First-principles data

r²SCAN run on Sc2Pd2Al in C2/c finished: formation energy = -0.84 eV/atom
PBEsol run on MgTiCuZn in F-43m finished: elastic Debye temperature = 426.6 K
r2SCAN+rVV10 run on SrCuCrTe3 in P21/m finished: electron mass (along b) = 0.93 m_e, electron mass (along c) = 2.7 m_e, electron mass (normal to the bc plane) = 21 m_e
r²SCAN run on non-crystalline AlSrOx (Al:Sr = 70:30) (remark: a learned potential made the glass) finished: static dielectric constant = 9.659
r²SCAN run on LaY2Ag2Al7 in R-3m finished: reflectance (450 nm) = 56 %, reflectance (550 nm) = 59 %, reflectance (633 nm) = 59 %, reflectance (650 nm) = 60 %
vdW-DF2 run on KSb in P21/c finished: formation energy = -0.55 eV/atom; vs lab value: formation enthalpy = -82.42 kJ/mol, or -0.4271 eV/atom (298.15 K, National Bureau of Standards selected value)
r2SCANh run on Sc2GaAl3P6 in P31m finished: volume = 22.3 Å³/atom
r2SCAN+U run on Li5CrBr2Cl6 in Cmmm finished: field gradient Vzz (Cr) = 0.29 ×10²¹ V/m², field gradient's asymmetry (Cr) = 0.74, quadrupole coupling size (Cr) = 1.06 MHz, highest NQR line (Cr) = 0.579 MHz, field gradient Vzz (Br) = 19.7 ×10²¹ V/m², field gradient's asymmetry (Br) = 0.09
r²SCAN run on zircon-type yttrium arsenate in I41/amd finished: density = 4.81 g/cm³, energy above competing phases = -191 meV/atom, cohesive energy = 5.68 eV/atom; vs lab value: density = 4.866 g/cm³ (chernovite, single crystal, calculated from X-ray cell)
r2SCAN+rVV10 run on Rb2PbCeSe4 in P2/m finished: mean Bader charge (Rb) = 0.79 e, mean Bader charge (Pb) = 0.96 e, mean Bader charge (Ce) = 1.86 e, mean Bader charge (Se) = -1.10 e
r²SCAN run on PrMoO4Cl in P21/c finished: electrons per atom (filled shells, Pr 5d) = 1.1, band centre from the valence band top (filled shells, Pr 5d) = -2.77 eV, electrons per atom (filled shells, Mo 4d) = 3.3, band centre from the valence band top (filled shells, Mo 4d) = -4.28 eV, electrons per atom (filled shells, O 2p) = 4.7, band centre from the valence band top (filled shells, O 2p) = -2.49 eV
r2SCAN+U run on ZnCo2SbO6 in P1 finished: shear modulus = 56.1 GPa, Young's modulus = 152 GPa, Poisson ratio = 0.35, density = 6.26 g/cm³, hydrostatic bulk modulus = 166 GPa, universal anisotropy index = 1.2
r²SCAN run on alpha-pentatantalum trisilicide finished: interband ε2 (3 eV) = 14, interband ε2 (5 eV) = 12
r²SCAN run on Ca2PdZn2 in Immm finished: shear modulus = 21.9 GPa, Young's modulus = 57.8 GPa, Poisson ratio = 0.32, density = 4.84 g/cm³, hydrostatic bulk modulus = 50.2 GPa, universal anisotropy index = 1.5
G₀W₀@r2SCAN run on lanthanum oxynitrate in P-62c finished: calculated band gap by G0W0 = 4.27 eV
r²SCAN run on tribarium tungstate in R-3 finished: electronic permittivity = 3.84, ionic permittivity = 13.0, refractive index = 1.96, birefringence = 0.040, reflectance below the gap = 0.105, electronic polarisability = 21.5 Å³ per formula unit
r2SCAN with spin–orbit coupling run on gallium fluoride in Cmcm, mobile electrons finished: Seebeck coefficient at 900 K (doping 1e+18 per cm³) = -551 μV/K, Seebeck coefficient at 900 K (doping 1e+19 per cm³) = -354 μV/K, Seebeck coefficient at 900 K (doping 1e+20 per cm³) = -169 μV/K
r2SCAN+rVV10 run on antimony(0001) on top of nickel disilicide (110) (fluorite structure) finished: work of separation = 0.83 J/m², contact angle = 0 degrees, spacing = 2.37 Å
HSE06 run on Mg2BPN4 in Pmn21 finished: net magnetic moment = 0.00 μB/atom
r²SCAN run on La21Fe8C12Bi7 in Fm-3m finished: electrons per atom (filled shells, C 2p) = 3.2, band centre from the Fermi level (filled shells, C 2p) = -2.85 eV, electrons per atom (filled shells, Bi 6s) = 1.6, band centre from the Fermi level (filled shells, Bi 6s) = -10.74 eV, electrons per atom (filled shells, Bi 6p) = 3.8, band centre from the Fermi level (filled shells, Bi 6p) = -2.22 eV
r²SCAN run on Ta3V3Pt2 in Pmm2 finished: plasma frequency = 2.59 eV, rms Fermi velocity = 2.48 ×10⁵ m/s, resistivity times mean free path = 20.3 ×10⁻¹⁶ Ω m², lowest plasma frequency = 2.22 eV, highest plasma frequency = 2.81 eV, resistivity times mean free path along best axis = 17.6 ×10⁻¹⁶ Ω m²
r2SCAN with HSE06 band edges run on a-Al2O3–largely disordered Cr3Tl interface, with 7 interfacial O atoms per nm² (remark: a learned potential made the glass; doubtful) finished: hole barrier = 3.89 eV
r²SCAN run on ZrFe4Si2 in Pnnm finished: nearest neighbours (Fe–Si) = 2.33 Å, nearest neighbours (Zr–Si) = 2.84 Å
HSE06 run on IrGe4 in P3121, Ta substituting for Ge (site 2 of 3), 1 in 24 finished: substitution energy = 0.78 eV
r²SCAN run on Ta3WRu2 in P4/mmm finished: net magnetic moment = 0.05 μB/atom
r2SCAN+rVV10 run on Sr2SnSbSe5 in Cmc21 finished: mean Bader basin volume (Sr) = 20.1 Å³, mean Bader basin volume (Sn) = 21.3 Å³, mean Bader basin volume (Sb) = 23.9 Å³, mean Bader basin volume (Se) = 33.9 Å³
PET-OMAD-S (machine-learned potential) run on La2AsTe in R-3m finished: elastic constant C44 = 47.00 GPa, Poisson's ratio (Hill average) = 0.348, longitudinal speed of sound in a polycrystal = 3.801 km/s, transverse speed of sound in a polycrystal = 1.835 km/s, elastic Debye temperature = 195.9 K
r²SCAN run on EuAu2(SO4)4 in C2/m finished: field gradient Vzz (S) = 3.14 ×10²¹ V/m², field gradient's asymmetry (S) = 0.93, quadrupole coupling size (S) = 5.28 MHz, highest NQR line (S) = 3.00 MHz
r2SCAN+rVV10 run on La12Co5Pt in C2/m finished: mean Bader basin volume (La) = 32.5 Å³, mean Bader basin volume (Co) = 25.1 Å³, mean Bader basin volume (Pt) = 34.1 Å³
r2SCAN+rVV10 run on ruthenium(III) bromide in P63/mcm finished: nearest neighbours (Ru–Br) = 2.50 Å
r2SCAN+rVV10 run on Cs3Rb2H5 in C2/m finished: volume = 29.3 Å³/atom
r2SCAN+rVV10 run on CuPaSn2S5 in Cmc21, Sn-119 Moessbauer spectrometry finished: mean isomer shift against CaSnO3 or SnO2 = 3.54 mm/s